First-principles data

Q: What does PBEsol+DMFT give for D019 InNi3 (under biaxial strain of +4.5% in the (11-20) plane, other dimensions fixed)?
A: The electronic heat capacity coefficient γ is 30.144 mJ/(mol K²).
Measurements on InNi3 (P63/mmc) find a Sommerfeld coefficient of 51.6 mJ/(mol K²) (with the phonons' share taken from Ni₃Sn, at a low temperature, from the heat capacity, on a sintered polycrystal).

Q: What does r2SCAN, harmonic give for tetragonal CuLaOSe in P4/nmm, tetragonal (element: Cu)?
A: The ratio of the lowest phonon gap's upper edge to its lower (1 if there is no gap) by r2SCAN is 1.36, the zero-point energy by r2SCAN is 34.0 meV per atom, the vibrational entropy at 298 K by r2SCAN is 140.0 J/(mol K), the mean frequency of Cu's vibrations by r2SCAN is 87 cm⁻¹, the mean force constant of Cu by r2SCAN is 34 N/m and the root-mean-square displacement of Cu along one axis at 0 K by r2SCAN is 0.0602 Å.

Task: estimate the r²SCAN result for Mo.
Answer: volume at 300 K 15.72 Å³/atom, density at 300 K 10.13 g/cm³, static bulk modulus 272 GPa, bulk modulus at 0 K 270 GPa, bulk modulus at 300 K 267 GPa and heat capacity at constant pressure at 300 K 23.8 J/(mol K)
Experimentally, it has a volume of 15.58 Å³/atom (diffraction), a density of 10.22 g/cm³ (bcc, 293 K), a bulk modulus of 261.2 GPa (bcc, polycrystal, 298 K) and a heat capacity of 24.06 J/(mol K) (298 K).

Q: What does PBEsol+DMFT give for L12 VNi3 in Pm-3m?
A: The electronic heat capacity coefficient γ is 47.48 mJ/(mol K²).

Q: What does PBEsol+DMFT give for orthorhombic V-Fe-Co-Pd compound VFeCoPd in Pmmm, orthorhombic?
A: The electronic heat capacity coefficient γ is 27.980 mJ/(mol K²).

Q: What does r²SCAN give for cubic lanthanum scandium fluoride LaScF6 in Fm-3m, cubic?
A: The isochoric heat capacity (50 K) is 57.6 J/(mol K), the isochoric heat capacity (100 K) is 106.4 J/(mol K), the isochoric heat capacity (200 K) is 154.4 J/(mol K), the isochoric heat capacity (298 K) is 174.4 J/(mol K), the isochoric heat capacity (600 K) is 192.0 J/(mol K) and the isochoric heat capacity (1000 K) is 196.8 J/(mol K).

Q: What does PBEsol+DMFT give for orthorhombic nickel silicide NiSi in Pmmn, orthorhombic?
A: The electronic heat capacity coefficient γ is 1.338 mJ/(mol K²).
Measurements on NiSi (Pnma) find a Sommerfeld coefficient of 1.73 mJ/(mol K²).

Task: estimate the r²SCAN result for tetragonal Sr-Ag-Ga compound Sr2AgGa in P4/mmm, tetragonal.
Answer: energy above hull 92 meV/atom, cohesive energy 2.63 eV/atom, states at Fermi level 0.70 per eV per atom, unenhanced Sommerfeld coefficient 6.60 mJ/(mol K²) and density 4.97 g/cm³

Task: estimate the PBEsol+DMFT result for Co2NiPd in P21/m.
Answer: electronic heat capacity coefficient γ 97.52 mJ/(mol K²)

Q: What does r²SCAN give for tetragonal Mn-Au-Zn compound MnAu4Zn2 in I4/mmm, tetragonal?
A: The energy above hull is 77 meV/atom, the cohesive energy is 3.02 eV/atom, the states at Fermi level is 0.37 per eV per atom, the unenhanced Sommerfeld coefficient is 6.02 mJ/(mol K²), the density is 13.3 g/cm³ and the formation energy with spin-orbit coupling is -0.194 eV/atom.

Task: estimate the r²SCAN result for La2RhAg2 in C2/m.
Answer: energy above hull 61 meV/atom, cohesive energy 4.25 eV/atom, states at Fermi level 0.57 per eV per atom, unenhanced Sommerfeld coefficient 6.70 mJ/(mol K²) and density 7.98 g/cm³

Q: What does r²SCAN give for monoclinic Sr-In compound Sr5In in C2/m, monoclinic?
A: The energy above hull is 44 meV/atom, the cohesive energy is 2.08 eV/atom, the states at Fermi level is 0.71 per eV per atom, the unenhanced Sommerfeld coefficient is 10.02 mJ/(mol K²) and the density is 3.15 g/cm³.

Task: estimate the r²SCAN result for hexagonal Cr-Fe-Co compound CrFeCo6 in P-6m2, hexagonal.
Answer: energy above hull 173 meV/atom, cohesive energy 4.45 eV/atom, states at Fermi level 0.78 per eV per atom, unenhanced Sommerfeld coefficient 14.72 mJ/(mol K²) and density 8.68 g/cm³

Q: What does r²SCAN give for Co74Ti5Si7B14 metallic glass (remark: a learned potential made the glass)?
A: The vibrational entropy at 300 K is 3.12 k_B per atom and the zero-point energy is 46.4 meV/atom.

Task: estimate the r2SCAN+rVV10 result for K2SnAs2S6 in P-3.
Answer: vibrational entropy (50 K) 50 J/(mol K), vibrational entropy (100 K) 136 J/(mol K), vibrational entropy (200 K) 274 J/(mol K), vibrational entropy (298 K) 371 J/(mol K), vibrational entropy (600 K) 554 J/(mol K) and vibrational entropy (1000 K) 692 J/(mol K)

Task: estimate the r²SCAN result for orthorhombic dysprosium cobalt silicide DyCoSi2 in Cmcm, orthorhombic.
Answer: energy above hull 0.0 meV/atom, states at Fermi level 0.44 per eV per atom, unenhanced Sommerfeld coefficient 4.12 mJ/(mol K²) and density 7.21 g/cm³

Q: What does r²SCAN give for UAl2Si in P4/mmm?
A: The energy above hull is 0.0 meV/atom, the cohesive energy is 4.64 eV/atom, the states at Fermi level is 0.53 per eV per atom, the unenhanced Sommerfeld coefficient is 5.00 mJ/(mol K²), the density is 7.27 g/cm³ and the formation energy with spin-orbit coupling is -0.331 eV/atom.

Task: estimate the r²SCAN result for orthorhombic strontium nickel silicide SrNi2Si2 in Cmcm, orthorhombic.
Answer: energy above hull 0.0 meV/atom, cohesive energy 4.67 eV/atom, states at Fermi level 0.35 per eV per atom, unenhanced Sommerfeld coefficient 4.10 mJ/(mol K²) and density 4.82 g/cm³

Q: What does PBEsol+DMFT give for A15 SnV3 in Pm-3n, cubic?
A: The electronic heat capacity coefficient γ is 20.388 mJ/(mol K²).

Task: estimate the PBEsol+DMFT result for orthorhombic nickel bismuth antimonide Ni6BiSb in Cmmm, orthorhombic.
Answer: electronic heat capacity coefficient γ 24.240 mJ/(mol K²)

Q: What does r²SCAN give for monoclinic Zr-Ti-Sn compound Zr2Ti3Sn4 in P21/c, monoclinic?
A: The energy above hull is 0.0 meV/atom, the cohesive energy is 4.78 eV/atom, the states at Fermi level is 0.70 per eV per atom, the unenhanced Sommerfeld coefficient is 14.94 mJ/(mol K²), the density is 7.16 g/cm³ and the formation energy with spin-orbit coupling is -0.508 eV/atom.

Task: estimate the r2SCAN, quasi-harmonic to first order, at constant pressure, with the electrons' part, if any result for rhombohedral HoBO3 in R-3c, rhombohedral.
Answer: heat capacity at constant pressure at 300 K by r2SCAN 82.0 J/(mol K)

Q: What does r²SCAN give for VWMo6 in Cmmm?
A: The energy above hull is 2 meV/atom, the cohesive energy is 5.86 eV/atom, the states at Fermi level is 0.47 per eV per atom, the unenhanced Sommerfeld coefficient is 8.96 mJ/(mol K²), the density is 10.94 g/cm³ and the formation energy with spin-orbit coupling is -0.057 eV/atom.

Q: What does r2SCAN+rVV10 give for a-Al0.65Ca0.19Si0.16O0.774N0.474 (remark: a learned potential made the glass)?
A: The vibrational entropy at 300 K is 1.67 k_B per atom and the zero-point energy is 89.8 meV/atom.